Calculated properties

At the r2SCAN+U+rVV10 level, rhombohedral chromic iodide (R-3, #148) (at 600 K) shows a lattice heat conductivity of 1.2 W m-1 K-1, a κL (isotopically pure) of 1.2 W m-1 K-1, a polycrystalline lattice thermal conductivity (100 nm grain size) of 0.97 W m-1 K-1, a thermal diffusivity α (lattice only) of 0.99 mm²/s, a CV per unit volume of 1.19 MJ/(m³ K) and a heat-capacity-weighted anharmonic linewidth (% of frequency) of 2.6. According to r²SCAN, Sr2Cu(BO3)2 (P21/c) (at 600 K) has a lattice thermal conductivity κL in the a direction of 1.5 W m-1 K-1, a κL along b of 2.0 W m-1 K-1 and a κ_lat (c axis) of 2.0 W m-1 K-1. At the r2SCAN+rVV10 level, SrCa2Te3 (Immm) (at 600 K) shows a lattice heat conductivity of 3.3 W m-1 K-1, a κL (isotopically pure) of 3.3 W m-1 K-1, a polycrystalline lattice thermal conductivity (100 nm grain size) of 2.3 W m-1 K-1, a thermal diffusivity α (lattice only) of 2.7 mm²/s, a CV per unit volume of 1.22 MJ/(m³ K) and a heat-capacity-weighted anharmonic linewidth (% of frequency) of 3.5. At the r²SCAN level, monoclinic yttrium oxide fluoride (P2_1/c, #14) (at 300 K) shows a lattice thermal conductivity κL in the a direction of 5.6 W m-1 K-1, a κL along b of 7.0 W m-1 K-1 and a κ_lat (c axis) of 9.3 W m-1 K-1. At the r2SCAN+rVV10 level, tetragonal SnInAgSe4 (I-4, #82) (at 300 K) shows a lattice thermal conductivity κL in the a direction of 2.0 W m-1 K-1, a κL along b of 2.0 W m-1 K-1 and a κ_lat (c axis) of 2.0 W m-1 K-1. When SnInAgSe4 (alloy, I-42d) is measured, the thermal conductivity is 0.47 W/(m K) (295 K). According to r²SCAN, rhombohedral ZnLaPO (R-3m, #166) (at 300 K) has a lattice thermal conductivity κL in the a direction of 10 W m-1 K-1, a κL along b of 10 W m-1 K-1 and a κ_lat (c axis) of 6.1 W m-1 K-1. According to r2SCAN+rVV10, rhombohedral yttrium tribromide (R-3, #148) (at 300 K) has a lattice thermal conductivity κL in the a direction of 1.1 W m-1 K-1, a κL along b of 1.1 W m-1 K-1 and a κ_lat (c axis) of 0.42 W m-1 K-1.